When NSO3F3 (P1) is calculated with r2SCAN+D3, the V/N is 13.1 Å³/atom. We ran r2SCAN+rVV10 on KLiBe2F6 (P2_1) and found that its total magnetic moment per atom is 0.00 Bohr magnetons per atom. When perovskite potassium trifluoromagnesate (Pm-3m) is calculated with HSE06 hybrid DFT, the calculated energy gap is 9.53 eV. We ran r2SCAN+U on barium monoferrite (C2) and found that its E_form is -2.06 eV per atom. When Ag2CuPS4 (Pmn2_1) is calculated with r2SCAN+rVV10, the total magnetic moment per atom is 0.00 Bohr magnetons per atom. When Ti2O3F2 (Cmmm) (compare: mixture) is calculated with DFT (PBEsol), the E_g (PBEsol) is 2.62 eV. When antifluorite dilithium selenide (Fm-3m) is calculated with AM05, the m_h* (harmonic average over directions) is 0.583 m₀. We ran DFT (PBE) on Ni3Sn (Pmmn) and found that its total magnetic moment per atom is 0.00 Bohr magnetons per atom. When Cs2CuHgO3 (Imma) is calculated with r2SCAN meta-GGA, the crystallographic density D_x is 5.20 g/cc, the formation energy ΔE_cp relative to the most competing phases is 119 meV/atom, the cohesive energy is 2.98 eV per atom and the Fermi-level density of states is 0.11 per eV per atom. When BaPtSn2Bi (I4mm) is calculated with DFT-LDA, the total magnetic moment per atom is 0.00 Bohr magnetons per atom. When InAl2P2As (I-4m2) is calculated with PBEsol+D3, the calculated smallest valence-to-conduction band gap at the same k-point is 1.706 eV. Experiment gives unstrained CaF2 (fluorite, Fm-3m) a smallest direct gap of 11.7 eV (single crystal, Γ15-Γ1 interband transition, above exciton peak, reflection spectra). We ran GW (G0W0 from PBE) on CaF2 (Fm-3m) (+1% uniaxial strain along [001]) and found that its calculated smallest valence-to-conduction band gap at the same k-point is 10.94 eV. When SrBrCl (P4/nmm) is calculated with DFT (PBEsol) (remark: without LO-TO splitting), the top zone-centre optical mode is 228 cm⁻¹. When CsTaB6O12 (R-3) is calculated with r2SCAN+rVV10, the V/N is 12.2 Å³/atom. When UCoC2 (P4/nmm) is calculated with r2SCAN meta-GGA, the calculated energy gap is 0.00 eV. As measured, WAl4 (Cm) has a density of 6.04 g/cm³ (X-ray). We ran r2SCAN meta-GGA on WAl4 (Cm) and found that its crystallographic density D_x is 6.12 g/cc, its formation energy ΔE_cp relative to the most competing phases is 34 meV/atom, its cohesive energy is 4.62 eV per atom and its Fermi-level density of states is 0.33 per eV per atom. When Li9Si2 (R-3m) is calculated with DFT (PBE), the crystallographic density D_x is 1.18 g/cc, the formation energy ΔE_cp relative to the most competing phases is 22 meV/atom, the cohesive energy is 2.33 eV per atom and the Fermi-level density of states is 0.32 per eV per atom. We ran r2SCAN meta-GGA on CoNi3Si8 (Pmmm) and found that its DOS near E_F (about ±0.4 eV) is 0.169 states/eV per atom. When Cu3GaTe2I2 (P-4m2) is calculated with r2SCAN+rVV10, the crystallographic density D_x is 5.94 g/cc, the formation energy ΔE_cp relative to the most competing phases is 34 meV/atom and the cohesive energy is 3.16 eV per atom. We ran PBE+D3(BJ) on BiIn2GaSe6 (R3) (shear strain of +3.6% between the [11-20] and [0001] directions) (remark: doubtful) and found that its m_h* (harmonic average over directions) is 0.566 m₀. When GaAl2BN4 (I-42m) is calculated with DFT (PBEsol), the V/N is 9.4 Å³/atom. When HfZrBSi (P4/mmm) is calculated with r2SCAN meta-GGA, the lowest optical phonon frequency at Γ (imaginary shown as negative) is 113.3 cm⁻¹, the phonon-induced electrical resistivity parallel to the basal plane at 300 K is 11.79 μΩ-cm, the c-axis electron-phonon resistivity at 300 K is 12.45 μΩ-cm, the EPC constant λ is 0.370 and the electronic mean free path ℓ at 300 K is 11.08 nm. We ran DFT (PBE) on Np4As2Te (I-42d) and found that its max. atomic moment is 3.91 μ_B, its volume magnetization μ_0M is 1.27 T, its abs(P(E_F)) is 70 % and its energy of the lowest non-ferromagnetic order relative to the ferromagnetic state is 47 meV per magnetic atom. When barium manganese arsenide (I4/mmm) is calculated with r2SCAN meta-GGA, the total magnetic moment per atom is 0.00 Bohr magnetons per atom. When K2Te (Fm-3m) (at 4.5 GPa) is calculated with GW (G0W0 from PBE), the calculated energy gap is 4.20 eV. We ran TPSS on TaNbP2 (P4/mmm) and found that its V/N is 16.1 Å³/atom. In experiments on GaAs (F-43m), the band gap is 1.42 eV (zincblende, 297 K, earlier measurement quoted from literature). When cubic gallium monoarsenide is calculated with r2SCAN+D3(BJ), the calculated smallest valence-to-conduction band gap at the same k-point is 1.078 eV. When Rb2PdCl4 (P4/mmm) is calculated with HSE06 hybrid DFT, the calculated energy gap is 3.24 eV. We ran HSE06 hybrid DFT on hulsite (Fe3O2(BO3)) and found that its Heyd–Scuseria–Ernzerhof (HSE06) energy gap E_g is 1.06 eV. We ran Boltzmann equation in PET-OMat, on a structure that the potential relaxed and DFT didn't on LaLuP2O8 (Pc) (temperature: 300) and found that its coherence (tunnelling) conductivity normalised to total κ_L at 300 K (BTE, MLIP force constants) is 20 %, its 4-phonon scattering normalised by total scattering for heat-transporting modes at 300 K (phonon Boltzmann equation, MLFF) is 4 %, its MFP below which phonons contribute 50% of κ_lat at 300 K (ML potential, BTE) is 13.7 nm, its lattice thermal conductivity along the a axis at 300 K from the Boltzmann transport equation with a machine learning interatomic potential is 1.76 W/m·K, its b-axis lattice thermal conductivity at 300 K (machine-learned interatomic potential, phonon BTE) is 1.75 W/m·K and its lattice thermal conductivity along the c axis at 300 K (BTE, MLIP) is 2.14 W/m·K. When L12 HfRh3 (-2.4% isotropic strain within the (001) plane) is calculated with DFT (PBEsol), the crystallographic density D_x is 14.02 g/cc, the mean nearest-neighbor separation is 2.688 Å, the min. Rh–1NN distance is 2.688 Å, the longest center-to-vertex distance in the Rh coordination polyhedron is 2.757 Å and the out-of-plane strain normal to (001) is 2.550 %. We ran r2SCAN+rVV10 on CsBSe2 (C2/c) and found that its pressure derivative of the average refractive index (dn/dP) is 50.21 10⁻³ per GPa, its maximum stress-optic coefficient is 39.2 per TPa, its max. AOFM for longitudinal acoustic waves is 122 10⁻¹⁵ s³/kg and its Brillouin figure (n⁷p²/ρv)_max is 1308.1 10⁻⁹ m² s/kg.